Reported measurements

Sr3In2As4 (Pnnm, 18 atoms per cell, single crystal, 200 K, single-crystal X-ray diffraction) was studied experimentally, and its unit cell volume equals 512.2 Å³.